## hexagonal NbSe [P-6m2, #187]
MACE-MPA-0 (machine-learned potential) results
lowest optical phonon frequency at Γ (imaginary shown as negative): 182.7 cm-1

## monoclinic Ca3Mo2O7 [Cc, #9]
HSE06 results
computed smallest valence-to-conduction band separation at the same k-point: 1.71 eV

## rhombohedral Ti6Ru7Be [R-3, #148]
r²SCAN results
density: 8.54 g cm⁻³
energy relative to competing phases: 27 meV atom⁻¹
E_coh: 6.17 eV per atom
N(EF): 0.37 per eV per atom

## cubic SnS2 [Fd-3m, #227], Sn_i defect
HSE06 results
(+4/+2) thermodynamic transition level above the valence band edge: 0.83 eV
(+4/+2) thermodynamic transition level below the conduction band edge: 1.24 eV

## orthorhombic CaCu2O3 [Cmmm, #65]
r²SCAN results
Pugh ratio (K/G): 2.28
longitudinal speed of sound: 6.17 km/s
vt: 3.25 km/s
mean acoustic wave velocity: 3.63 km/s
T_Debye: 474 K
κph,min: 1.4 W/(m·K)

## tetragonal SrZrN2 [I-42d, #122]
r²SCAN results
computed smallest valence-to-conduction band separation at the same k-point: 2.86 eV

## tetragonal Hg4SSeTe2 [P-42m, #111]
r²SCAN results
density: 7.695 g cm⁻³
average distance from each atom to its closest neighbor: 2.676 Å
a: 6.327 Å
unit cell dimension c: 6.300 Å
average Hg-site bond length (4 nearest neighbors): 2.738 Å

## tetragonal TaRhAuMn [I-4m2, #119]
MN15-L results
density of states N(E) averaged over approximately EF ± 0.4 eV: 0.450 states/eV per atom
maximum atom-resolved spin moment: 4.005 μB

## tetragonal CaZn2Al2 [P4/mmm, #123]
HSE06 results
lowest optical phonon frequency at Γ (imaginary shown as negative): 131.0 cm-1

## PdCu [R-3m], at 9 GPa
PBEsol results
density of states N(E) averaged over approximately EF ± 0.2 eV: 0.450 states/eV per atom
Fermi velocity averaged over the Fermi surface: 6.640 10⁵ m/s

## TiCl2 [Pc]
r2SCAN+U+rVV10 results
CB effective mass mn* within the layers: 2.8 m₀
electron DOS mass mde: 6.6 m₀
conduction band effective density of states Nc at 300 K: 4.2e+20 cm⁻³
separation between the lowest conduction band and the next one of the same spin: 0.44 eV
effective mass of holes: 4.7 m₀
in-plane mh*: 3.1 m₀

## triclinic BiTaO4, Li_Bi defect (site 2 of 2), 1 out of 4
revTPSS results
computed largest eigenvalue gap in the neighborhood of the Fermi level: 1.894 eV
computed highest occupied to lowest unoccupied eigenvalue gap: 0.971 eV
measured: undoped BiTaO4 (P-1): band gap = 2.77 eV (powder, UV-visible diffuse reflectance)

## In0.3125Al0.6875As0.6875Sb0.3125/MgS0.25Se0.75 on InP(110)
HSE06 + SOC results
remark: this method failed a lab check: barrier for electrons
conduction band lineup (second layer measured from the first layer): -0.071 eV

## trigonal RbMgCrF6(11-20) [P312, #149], 5.2 Å thick film
PBEsol results
maximum atom-resolved spin moment: 2.384 μB

## tetragonal ZrF4 [I41/amd, #141]
r²SCAN results
computed Eg: 6.5 eV

## 4H-SiC, F_C–N_C center
r²SCAN results
E_bind ((F_C–N_C)^{+2} formed from F_C^{+1} + N_C^{+1}, positive if bound): -0.26 eV
E_bind ((F_C–N_C)^{0} formed from F_C^{-1} + N_C^{+1}, positive if bound): 1.15 eV

## orthorhombic Sr2CoRhIn4 [Amm2, #38]
r²SCAN results
average Bader charge of Sr: 1.34 e
average Bader charge of Co: -0.55 e
average Bader charge of Rh: -1.16 e
average Bader charge of In: -0.24 e

## cubic Ta3Rh [Pm-3n, #223]
r²SCAN results
remark: without LO-TO splitting
maximum zone-center phonon frequency (no LO-TO splitting): 274 cm-1

## orthorhombic Ba6AgIn5 [Cmmm, #65]
r²SCAN results
bare Drude plasma energy: 3.11 eV
ħω of the lowest plasmon: 9.07 eV
Q_LSP (−ε′/ε″) at 633 nm: 0.51
opaque-surface solar absorptance α_sol: 39 %
light transmittance τv of a 10 nm layer: 35 %
hyperbolic bandwidth: 0.00 eV

## tetragonal V2Pd9Al [P4/mmm, #123]
r²SCAN results
net magnetization: 0.0 μ_B/atom

## trigonal AlWReO8 [P3m1, #156]
r2SCAN+rVV10 results
electron DOS mass mde: 13 m₀
conduction band effective density of states Nc at 300 K: 1.2e+21 cm⁻³
E_CB2 − E_CB1: 0.00 eV
effective mass of holes: 5.1 m₀
density of states effective mass of holes: 14 m₀
hole effective density of states (Nv) at 300 K: 1.4e+21 cm⁻³

## hexagonal RbSc(SeO3)2 [P63mc, #186]
r²SCAN results
largest ωLO among the polar modes: 918 cm-1

## monoclinic TiNbMoN3 [Cm, #8]
PBEsol results
density: 7.743 g cm⁻³
average distance from each atom to its closest neighbor: 2.137 Å
a: 7.474 Å
length of lattice vector b: 2.875 Å
unit cell dimension c: 5.696 Å
conventional unit-cell parameter β: 102.4 °

## monoclinic Ba2GeTe5 [Cm, #8]
r2SCAN+rVV10 results
Ba 5p orbital occupancy per atom: 6.0
centre of gravity of the occupied Ba 5p states with respect to the top of the valence band: -13.85 eV
Ge 4s orbital occupancy per atom: 1.5
centre of gravity of the occupied Ge 4s states with respect to the top of the valence band: -9.33 eV
Ge 4p orbital occupancy per atom: 2.6
Te 5s orbital occupancy per atom: 1.9

## monoclinic Sr2RhZn2 [C2/m, #12]
r²SCAN results
plasma energy: 2.87 eV
rms Fermi velocity ⟨v_F²⟩^(1/2): 4.23 ×10⁵ m/s
product of resistivity and mean free path: 27.6 ×10⁻¹⁶ Ω m²
minimum plasma frequency: 2.19 eV
largest intraband plasma frequency: 3.19 eV
product of resistivity and electron mean free path along the most favourable axis: 21.5 ×10⁻¹⁶ Ω m²

## monoclinic RbCaZnBr5 [C2/c, #15]
r2SCAN+rVV10 results
ΔHf: -1.7 eV per atom

## La2Pd2Ge3 [Cmcm]
r²SCAN results
Fermi-level density of states: 0.44 per eV per atom

## monoclinic Al2InB2As5 [Cm, #8]
PBEsol results
remark: doubtful: the gap is so narrow that the bands may be inverted
electron band mass: 0.28 m₀

## cubic MgSc5O8 [F-43m, #216]
r²SCAN results
ΔHf: -3.6 eV per atom

## Ba3Cu2Zn2P4 [P-3m1]
r²SCAN results
plasma energy: 0.68 eV
rms Fermi velocity ⟨v_F²⟩^(1/2): 2.47 ×10⁵ m/s
product of resistivity and mean free path: 285 ×10⁻¹⁶ Ω m²
minimum plasma frequency: 0.37 eV
largest intraband plasma frequency: 0.79 eV
product of resistivity and electron mean free path along the most favourable axis: 221 ×10⁻¹⁶ Ω m²

## monoclinic La2AuAl2 [C2/m, #12]
r²SCAN results
Al 3p orbital occupancy per atom: 2.2
Al 3p-band center vs. EF (occupied states): -1.84 eV

## Zr(SeO3)2 [P21/c], (011) surface, ending in O over Se and O, from the bulk band edges
r²SCAN results
surface electron affinity (EA): 3.8 eV